- Ga4Ni3 (Ia-3d, 112 atoms per cell, diffraction): volume of the unit cell (measured) 1486 Å³
- Nb3Si (Ti3P type, P42/n, 32 atoms per cell, powder X-ray diffraction): volume of the unit cell (measured) 543 Å³
- PbTe (rock salt, Fm-3m, Z = 4, 300 K, synchrotron powder XRD): volume of the unit cell (measured) 269.8 Å³
- Pb3Zn3(TeO6)(VO4)2 (trigonal, P321, Z = 1, X-ray diffraction): volume of the unit cell (measured) 332.8 Å³
- MnSi (P213, Z = 4, diffraction): volume of the unit cell (measured) 94.56 Å³
- Yb2Ge2O7 (cubic pyrochlore, Fd-3m, Z = 8, single crystal, 300 K, x-ray diffraction): volume of the unit cell (measured) 949.8 Å³
- C12H16FeN2O8 (C2/m, 78 atoms per cell, 293 K, diffraction): volume of the unit cell (measured) 739.7 Å³
- NdCo4B (P6/mmm, Z = 2, diffraction): volume of the unit cell (measured) 154.1 Å³